Calculated properties

Crystal & Space group & System & Functional & Remark & Result & experiment \\
\hline
Ba2Cu(AsO4)2 & C2/m & at 600 K & r2SCAN meta-GGA & - & lattice thermal conductivity (a) 1.2 W/(m K); lattice thermal conductivity (b) 1.4 W/(m K); lattice thermal conductivity (c) 1.1 W/(m K) & - \\
CrMoO$_6$Sn & P4$_2$nm & 300 K & r2SCAN+U & - & lattice thermal conductivity (a) 22 W/(m K); lattice thermal conductivity (b) 22 W/(m K); lattice thermal conductivity (c) 25 W/(m K) & - \\
Ca$_3$GaN$_3$ & P6$_3$/m & 600 K & r2SCAN meta-GGA & - & lattice thermal conductivity 3.7 W/(m K); isotopically pure lattice thermal conductivity 3.8 W/(m K); lattice thermal conductivity in 100 nm grains 2.7 W/(m K); lattice thermal diffusivity 1.5 mm²/s; isochoric heat capacity 2.45 MJ/(m³ K); heat capacity weighted anharmonic linewidth percent of frequency 3.5 & - \\
AlAs$_3$Ba$_3$ & Cmce & 600 K & r2SCAN+rVV10 & - & lattice thermal conductivity (a) 0.63 W/(m K); lattice thermal conductivity (b) 0.61 W/(m K); lattice thermal conductivity (c) 0.66 W/(m K) & - \\
AlCa$_2$MnSe$_5$ & Cmc2$_1$ & 300 K & r2SCAN meta-GGA & metallic, and in good metals electrons carry most of the heat; the lattice part leaves out scattering by electrons, so may be too high & lattice thermal conductivity (a) 1.9 W/(m K); lattice thermal conductivity (b) 0.62 W/(m K); lattice thermal conductivity (c) 0.76 W/(m K) & - \\
CaWO4 & P2/c & at 300 K & r2SCAN meta-GGA & - & lattice thermal conductivity 3.1 W/(m K); isotopically pure lattice thermal conductivity 3.1 W/(m K); lattice thermal conductivity in 100 nm grains 2.7 W/(m K); lattice thermal diffusivity 1.3 mm²/s; isochoric heat capacity 2.43 MJ/(m³ K); heat capacity weighted anharmonic linewidth percent of frequency 3.2 & CaWO4 (I41/a): thermal conductivity 4.6 W/(m K) (single crystal) \\
MgO$_3$Si & Pbca & 600 K & r2SCAN meta-GGA & - & lattice thermal conductivity (a) 5.2 W/(m K); lattice thermal conductivity (b) 3.3 W/(m K); lattice thermal conductivity (c) 2.7 W/(m K) & - \\
GaSnAsO6 & P-31c & at 600 K & r2SCAN meta-GGA & - & lattice thermal conductivity (a) 9.9 W/(m K); lattice thermal conductivity (b) 9.9 W/(m K); lattice thermal conductivity (c) 10 W/(m K) & - \\
AgGeInSe$_4$ & I$\bar{4}$ & 600 K & r2SCAN+rVV10 & - & lattice thermal conductivity (a) 0.72 W/(m K); lattice thermal conductivity (b) 0.72 W/(m K); lattice thermal conductivity (c) 0.89 W/(m K) & - \\
CeLiO$_2$ & P2$_1$/c & 300 K & r2SCAN+U & - & lattice thermal conductivity (a) 3.2 W/(m K); lattice thermal conductivity (b) 2.3 W/(m K); lattice thermal conductivity (c) 2.6 W/(m K) & - \\
γ-BeLi$_2$O$_4$Si & - & 300 K & r2SCAN meta-GGA & - & lattice thermal conductivity (a) 13 W/(m K); lattice thermal conductivity (b) 14 W/(m K); lattice thermal conductivity (c) 19 W/(m K) & - \\
Bi$_2$Ni$_4$Sb$_2$Ti$_3$ & I$\bar{4}$2m & 600 K & r2SCAN meta-GGA & - & lattice thermal conductivity 3.9 W/(m K); isotopically pure lattice thermal conductivity 3.9 W/(m K); lattice thermal conductivity in 100 nm grains 2.4 W/(m K); lattice thermal diffusivity 1.8 mm²/s; isochoric heat capacity 2.15 MJ/(m³ K); heat capacity weighted anharmonic linewidth percent of frequency 1.2 & - \\
GaAlSb2 & I-42d & at 300 K & r2SCAN+rVV10 & - & lattice thermal conductivity 42 W/(m K); isotopically pure lattice thermal conductivity 43 W/(m K); lattice thermal conductivity in 100 nm grains 8.1 W/(m K); lattice thermal diffusivity 31 mm²/s; isochoric heat capacity 1.34 MJ/(m³ K); heat capacity weighted anharmonic linewidth percent of frequency 0.43 & - \\
Br$_2$PdSe$_6$ & P$\bar{1}$ & 600 K & r2SCAN+rVV10 & - & lattice thermal conductivity (a) 0.37 W/(m K); lattice thermal conductivity (b) 0.65 W/(m K); lattice thermal conductivity (c) 0.72 W/(m K) & - \\
H$_2$HfS & R3m & 600 K & r2SCAN meta-GGA & - & lattice thermal conductivity (a) 11 W/(m K); lattice thermal conductivity (b) 11 W/(m K); lattice thermal conductivity (c) 12 W/(m K) & - \\
B$_2$MgO$_5$Sr & P2$_1$/c & 600 K & r2SCAN meta-GGA & - & lattice thermal conductivity 1.5 W/(m K); isotopically pure lattice thermal conductivity 1.6 W/(m K); lattice thermal conductivity in 100 nm grains 1.4 W/(m K); lattice thermal diffusivity 0.50 mm²/s; isochoric heat capacity 3.09 MJ/(m³ K); heat capacity weighted anharmonic linewidth percent of frequency 5.5 & - \\
Ca$_8$N$_4$S & F$\bar{4}$3m & 300 K & r2SCAN meta-GGA & - & lattice thermal conductivity 3.6 W/(m K); isotopically pure lattice thermal conductivity 3.6 W/(m K); lattice thermal conductivity in 100 nm grains 2.5 W/(m K); lattice thermal diffusivity 2.2 mm²/s; isochoric heat capacity 1.62 MJ/(m³ K); heat capacity weighted anharmonic linewidth percent of frequency 3.3 & - \\
ordered AlSb$_{0.25}$As$_{0.75}$ & P$\bar{4}$3m & 300 K & r2SCAN+rVV10 & - & lattice thermal conductivity 53 W/(m K); isotopically pure lattice thermal conductivity 54 W/(m K); lattice thermal conductivity in 100 nm grains 16 W/(m K); lattice thermal diffusivity 35 mm²/s; isochoric heat capacity 1.52 MJ/(m³ K); heat capacity weighted anharmonic linewidth percent of frequency 0.25 & - \\
MgO$_8$Si$_2$Sr$_3$ & C2/c & 600 K & r2SCAN meta-GGA & - & lattice thermal conductivity (a) 1.5 W/(m K); lattice thermal conductivity (b) 1.3 W/(m K); lattice thermal conductivity (c) 1.4 W/(m K) & - \\
MnOF & P41212 & at 600 K & r2SCAN+U & - & lattice thermal conductivity 5.5 W/(m K); isotopically pure lattice thermal conductivity 5.5 W/(m K); lattice thermal conductivity in 100 nm grains 4.7 W/(m K); lattice thermal diffusivity 1.5 mm²/s; isochoric heat capacity 3.61 MJ/(m³ K); heat capacity weighted anharmonic linewidth percent of frequency 3.7 & - \\
rhombohedral CaO$_4$U & - & 300 K & r2SCAN meta-GGA & - & lattice thermal conductivity (a) 11 W/(m K); lattice thermal conductivity (b) 11 W/(m K); lattice thermal conductivity (c) 8.0 W/(m K) & - \\
BaSrCa2Se4 & P2/m & at 300 K & r2SCAN+rVV10 & - & lattice thermal conductivity (a) 5.2 W/(m K); lattice thermal conductivity (b) 5.9 W/(m K); lattice thermal conductivity (c) 5.3 W/(m K) & - \\
cubic spinel AgIn$_5$S$_8$ & F$\bar{4}$3m & 300 K & r2SCAN meta-GGA & - & lattice thermal conductivity 2.3 W/(m K); isotopically pure lattice thermal conductivity 2.3 W/(m K); lattice thermal conductivity in 100 nm grains 1.3 W/(m K); lattice thermal diffusivity 1.4 mm²/s; isochoric heat capacity 1.66 MJ/(m³ K); heat capacity weighted anharmonic linewidth percent of frequency 3.1 & AgIn5S8 (alloy, Fd-3m): thermal conductivity 2.6 W/(m K) (300 K, absolute steady-state method) \\
GeIrP & Pmn2$_1$ & 600 K & r2SCAN meta-GGA & - & lattice thermal conductivity (a) 13 W/(m K); lattice thermal conductivity (b) 12 W/(m K); lattice thermal conductivity (c) 14 W/(m K) & - \\
Ba2FeAs2O6 & C2/m & at 300 K & r2SCAN+U & - & lattice thermal conductivity 1.7 W/(m K); isotopically pure lattice thermal conductivity 1.7 W/(m K); lattice thermal conductivity in 100 nm grains 1.4 W/(m K); lattice thermal diffusivity 0.92 mm²/s; isochoric heat capacity 1.90 MJ/(m³ K); heat capacity weighted anharmonic linewidth percent of frequency 5.6 & - \\
GaO$_3$Y & C2/c & 300 K & r2SCAN meta-GGA & - & lattice thermal conductivity (a) 5.6 W/(m K); lattice thermal conductivity (b) 4.6 W/(m K); lattice thermal conductivity (c) 7.0 W/(m K) & - \\
NaNbO2 & P63/mmc & at 600 K & r2SCAN meta-GGA & - & lattice thermal conductivity 13 W/(m K); isotopically pure lattice thermal conductivity 13 W/(m K); lattice thermal conductivity in 100 nm grains 10 W/(m K); lattice thermal diffusivity 3.7 mm²/s; isochoric heat capacity 3.54 MJ/(m³ K); heat capacity weighted anharmonic linewidth percent of frequency 2.0 & - \\
Ca2SF2 & P-3m1 & at 600 K & r2SCAN meta-GGA & - & lattice thermal conductivity 3.2 W/(m K); isotopically pure lattice thermal conductivity 3.2 W/(m K); lattice thermal conductivity in 100 nm grains 2.8 W/(m K); lattice thermal diffusivity 1.4 mm²/s; isochoric heat capacity 2.33 MJ/(m³ K); heat capacity weighted anharmonic linewidth percent of frequency 5.7 & - \\
LiNa$_3$O$_7$P$_2$ & C222$_1$ & 300 K & r2SCAN meta-GGA & - & lattice thermal conductivity (a) 1.2 W/(m K); lattice thermal conductivity (b) 0.84 W/(m K); lattice thermal conductivity (c) 1.0 W/(m K) & - \\
BaSb2F12 & P-1 & at 300 K & r2SCAN+rVV10 & - & lattice thermal conductivity 1.1 W/(m K); isotopically pure lattice thermal conductivity 1.1 W/(m K); lattice thermal conductivity in 100 nm grains 0.97 W/(m K); lattice thermal diffusivity 0.44 mm²/s; isochoric heat capacity 2.44 MJ/(m³ K); heat capacity weighted anharmonic linewidth percent of frequency 3.7 & - \\
MnSe$_4$TiV & Cm & 300 K & r2SCAN meta-GGA & - & lattice thermal conductivity (a) 2.2 W/(m K); lattice thermal conductivity (b) 4.0 W/(m K); lattice thermal conductivity (c) 2.9 W/(m K) & - \\
IrO$_7$P$_2$ & P$\bar{1}$ & 600 K & r2SCAN meta-GGA & - & lattice thermal conductivity (a) 3.8 W/(m K); lattice thermal conductivity (b) 3.3 W/(m K); lattice thermal conductivity (c) 3.1 W/(m K) & - \\